How well do first-principles methods describe ScPo (P63/mmc)?

### Volume
| source | value | notes |
|---|---|---|
| SCAN | 27.72 Å³/atom | calculated |
| optB88-vdW | 28.52 Å³/atom | calculated |
| rev-vdW-DF2 | 28.06 Å³/atom | calculated |
| r2SCAN+D3(BJ) | 27.47 Å³/atom | calculated |
| PET-MAD-S 1.6 (machine-learned potential) | 27.9 Å³/atom | calculated |
| r2SCAN+SOC | 28.09 Å³/atom | calculated |
| HSE06 hybrid DFT | 27.68 Å³/atom | calculated |
| DFT (PBEsol) | 26.98 Å³/atom | calculated |
| r2SCAN meta-GGA | 28.1 Å³/atom | calculated |
| DFT-LDA | 26.52 Å³/atom | calculated |
| N12 | 26.94 Å³/atom | calculated |
| r2SCAN+rVV10 | 27.76 Å³/atom | calculated |
| lab | 26.50 Å³/atom | diffraction |

### Lattice constant a
| source | value | notes |
|---|---|---|
| r2SCAN meta-GGA | 4.087 Å | calculated |
| lab | 4.206 Å | diffraction |

### Lattice constant c
| source | value | notes |
|---|---|---|
| r2SCAN meta-GGA | 7.77 Å | calculated |
| lab | 6.92 Å | anti-NiAs type, 298 K |